Simulation summary

| Formula | Symmetry | System | Method | Remark | Result | expt. |
|---|---|---|---|---|---|---|
| triclinic AgVP₂Se₆ | P1 | - | r²SCAN+U+rVV10 | - | magnetization M 0.20 Bohr magnetons per atom | AgVP2Se6 (C2): saturation moment per atom = 0.15 μB (isothermal magnetization) |
| monoclinic LaCoNiGa₅ | C2 | - | r²SCAN+rVV10 | - | density of states within about 0.4 eV of the Fermi energy 0.394 states/eV per atom | - |
| MgNiRuSi | F-43m | - | r²SCAN | - | unscreened intraband plasma energy 4.68 eV; ħω of the lowest plasmon 20.36 eV; solar absorptance of an opaque sample 45 %; daylight transmission at 10 nm thickness 30 %; average interband contribution to Im(ε) in the 800–2500 nm range 29 | - |
| cubic ordered Mg₀.₂₅Hg₀.₇₅Te | P4̄3m | point defect V_{Hg}, at the defect's most favorable μ limit | r²SCAN+rVV10 with HSE06 band edges | further charges may be stable | energy of formation for net charge +2 with the electron chemical potential at the VBM 1.53 eV; energy of formation for net charge 0 with the electron chemical potential at the VBM 1.58 eV; energy of formation for net charge -2 with the electron chemical potential at the VBM 2.07 eV | - |
| β-Mg₂V₂O₇(001) covered by cubic Laves phase PrPt₂(111) | - | - | r²SCAN+rVV10 | - | minimum distance across the interface d_min 2.29 Å; interface dipole barrier -0.82 eV | - |
| triclinic Be₂Si₂P₃As | P1 | ordered P1 structure with 58% unlike-atom pairs | r²SCAN | - | orientationally averaged effective hole mass (harmonic average) 0.323 m₀; relative energy E_rel (reference: C2 ordering) 42.46 meV per atom | - |
| orthorhombic CaFe₂PN | Cmcm | - | r²SCAN | - | magnetization M 0.00 Bohr magnetons per atom | - |
| Ba6Mg7F26 | Immm | - | r²SCAN | without LO-TO splitting | top zone-centre optical mode 554 cm-1 | - |
| orthorhombic LaCu₅In₇ | Imm2 | - | r²SCAN | - | R at λ = 450 nm 65 %; R at λ = 550 nm 68 %; R at λ = 633 nm 72 %; R at λ = 650 nm 72 % | - |
| hexagonal Mn₂CN | P6̄m2 | - | r²SCAN | - | B0 182 GPa | - |
| LiCuInAlTe4 | I-4 | - | revPBE0 | - | calculated band gap 2.80 eV | - |
| sodium monophosphide | - | thin (001)-oriented layer, around 10 angstroms thick, outermost sodium swapped out for cesium | HSE06 | - | electron affinity (EA) 0.71 eV | - |
| GePS | Pnna | - | r²SCAN+rVV10 | - | principal component of the electric field gradient at the phosphorus site -7.54 ×10²¹ V/m²; asymmetry parameter η of the P EFG tensor 0.44; principal component of the electric field gradient at the sulfur site -15.9 ×10²¹ V/m²; asymmetry parameter η of the S EFG tensor 0.40; magnitude of the S quadrupole coupling constant 26.6 MHz; maximum sulfur nuclear quadrupole resonance (NQR) frequency 13.7 MHz | - |
| CsCl-type ScAl | - | - | r²SCAN | - | λep 0.18; relative contribution of the three lowest phonon branches to λ 76 %; superconducting critical temperature Tc 0.00 K; anisotropic superconducting transition temperature 0.00 K; phonon-enhanced Sommerfeld coefficient 2.0 mJ/(K² mol of formula units); spin-summed density of states at the Fermi energy 0.36 per eV per atom | - |
| B2 TiCo | - | strained +6.75% in shear between [001] and [110] | HSE06 | - | density of states within about 0.2 eV of the Fermi energy 0.311 states/eV per atom; spin polarization around the Fermi energy 57.82 %; maximum site-projected spin moment 1.674 μB | - |
| trigonal ordered Mg₀.₈Cd₀.₂S | P3m1 | - | r²SCAN | signs depend on the cell's orientation | r33 Pockels coefficient -0.88 pm/V; r22 Pockels coefficient 0.72 pm/V; r13 Pockels coefficient -0.22 pm/V; r51 Pockels coefficient -0.17 pm/V | - |